Calculated properties

metallic rhodium (Rh) (I4/mmm, No. 139); HSE; mean atomic volume: 13.8 Å³/atom; vs observed: Rh (Fm-3m): volume = 13.75 Å³/atom (diffraction)